Crystal, Symmetry, Case, Method, Result, expt.
Nb2AuC, P63/mmc, -, anisotropic Eliashberg theory in PBEsol, superconducting transition temperature from anisotropic Eliashberg theory 0.4 K, -
zinc-blende BeSe, -, -2.4% uniaxial strain along [110], PBE, calculated band-gap energy 2.45 eV, "unstrained BeSe (adamantine, F-43m): band gap 4.3 eV (300 K)"
rock-salt CsCl, Fm-3m, -, GW (G0W0 from PBEsol), calculated band-gap energy 7.53 eV, CsCl (Pm-3m): band gap 8.3 eV
InSbTeZn, "Pmn21, no. 31", -, "an independent-particle absorption spectrum (r2SCAN+rVV10, shifted to HSE06's gap)", double refraction for 589 nm light 0.179; index of refraction n for 589 nm light 3.84; calculated absorption onset relative to the band gap 0.20 eV, -